Calculations on SrBiS₂Cl (C2/m) with DFT (r2SCAN) yield a hole mass (harmonic mean over directions) of 2.853 m_e.
Calculations on B on Si's site next to Mg on Si's site in beta-Si3N4 (P63/m) with DFT (r2SCAN) yield a metastable transition level above valence band (0/-1) of 0.20 eV and a metastable transition level above valence band (-1/-2) of 0.74 eV.
With r2SCAN+rVV10, we obtain for the RhTe(101̄0)/SiGe(110) interface a shortest distance across of 2.33 Å and an interface dipole of -0.197 eV.
Calculations on glassy Fe₀.₅₉Co₀.₁₈Nb₀.₁₆P₀.₀₇ with DFT (r2SCAN) (remark: a learned potential made the glass; this method failed its lab check) yield a vibrational thermal conductivity at 300 K of 0.85 W/(m K).
Calculations on HfAgAu₄ (C2/m) with DFT (r2SCAN) yield an interband ε2 (0.5 eV) of 50, an interband ε2 (0.75 eV) of 27, an interband ε2 (1 eV) of 17, an interband ε2 (1.25 eV) of 13, an interband ε2 (1.5 eV) of 12 and an interband ε2 (2 eV) of 13.
Calculations on CsUSeS (R3m) with r2SCAN+rVV10 yield a mean Bader charge (Cs) of 0.76 e, a mean Bader charge (U) of 1.87 e, a mean Bader charge (Se) of -1.27 e and a mean Bader charge (S) of -1.36 e.
With r2SCAN50, we obtain for C₁₈H₁₄O₂Se₂ (P1̄) ((001) biaxial strain, ε_∥ = +3%, ε_⊥ = 0) a computed smallest direct gap of 4.110 eV.
With DFT (r2SCAN), we obtain for Cu4TeSeS2 (I-4) a unscreened plasma energy of free electrons of 4.02 eV, a least unscreened plasma energy over polarisations of 3.94 eV, a lowest plasmon of 2.52 eV, a width of clear window above plasmon of 0.05 eV, a plasmonic quality −ε1/ε2 at 633 nm of 3.5 and a sunlight absorbed by an opaque piece of 28 %.
Calculations on Au₄Ti₃O₈ (R3̄m) with the study of doping limits (r2SCAN, against HSE06's band edges) yield a p-type doping limit above the valence-band top of -0.15 eV and a n-type doping limit below the conduction-band bottom of 1.86 eV.
Calculations on Ti₄Ir₂In₅ (P2/m) with DFT (r2SCAN) yield a computed band gap of 0.0 eV.
Calculations on CaAuIn (Pnma) with DFT (r2SCAN) yield a bulk modulus of 65 GPa.
With DFT (r2SCAN), we obtain for LiSrMgSn₂ (I4̄m2) a field gradient Vzz (Sn) of 9.16 ×10²¹ V/m² and a field gradient's asymmetry (Sn) of 0.16.
With hybrid DFT (HSE06), we obtain for Se on W's site in 2H-WSe2 (P63/mmc) a zero phonon line (hole capture at charge -1) of 0.89 eV, a relaxation energy (hole capture at charge -1) of 0.04 eV, an emission peak if radiative (hole capture at charge -1) of 0.86 eV and an emission width at 300 K (hole capture at charge -1) of 0.10 eV.
Calculations on ZrTi₃S₈ (R3̄m) with PET-OMAD-S (machine-learned potential) (remark: doubtful: the cell and its end members may not have kept one structure) yield an energy of mixing from TiS2 and ZrS2 in the Fd-3m structure of 10.12 meV/atom.
With DFT (r2SCAN), we obtain for SrLa3Ir8 (R3m) a nearest neighbours (Ir–Ir) of 2.71 Å, a nearest neighbours (La–Ir) of 3.17 Å and a nearest neighbours (Sr–Ir) of 3.19 Å.
Calculations on As₄S₄ (C2/c) with r2SCAN+rVV10 yield a volume of 25 Å³ per atom. In experiments on it, the volume is 25.07 Å³/atom (diffraction).
With DFT (r2SCAN), we obtain for TiIrZn2 (Pmmn) a colour CIELAB (L*) of 78, a colour CIELAB (a*) of 4, a colour CIELAB (b*) of 3 and a colour CIELAB (C*) of 5.
Calculations on V₃SCl₇ (Cm) with r2SCAN+U+rVV10 yield a mean electron effective mass of 21.00 electron masses.
Calculations on BiNiO₄ (I4₁md) with hybrid DFT (HSE06) yield a sizes of the largest moments within atomic spheres (Ni) of 1.07 μB.
With r2SCAN+rVV10, we obtain for C₁₈H₁₆ (P2₁/c) an electron density of states mass of 6.9 m_e, an effective density of conduction states at 300 K of 4.5e+20 per cm³, a distance to the next conduction band of 0.00 eV, a hole mass of 7.4 m_e, a hole density of states mass of 7.0 m_e and an effective density of valence states at 300 K of 4.6e+20 per cm³.
With DFT (r2SCAN), we obtain for ZnMoN₂ (P6₃mc) a mean phonon frequency (Zn) of 180 cm-1, a mean phonon frequency (Mo) of 295 cm-1 and a mean phonon frequency (N) of 572 cm-1.
Calculations on CrCo₂Pd₉ (P4/mmm) with DFT (r2SCAN) yield a formation energy of 0.0 eV per atom.
With r2SCAN+rVV10, we obtain for HgCdGeSe4 (I-4) an energy above hull of 0.0 meV/atom, a cohesive energy of 2.84 eV/atom, a density of 6.30 g/cm³ and a formation energy with spin-orbit coupling of -0.421 eV/atom.
With rVV10, we obtain for Lu₃H₃I₂ClBr₃ (Cm) (remark: doubtful) a mean electron effective mass of 0.74 electron masses.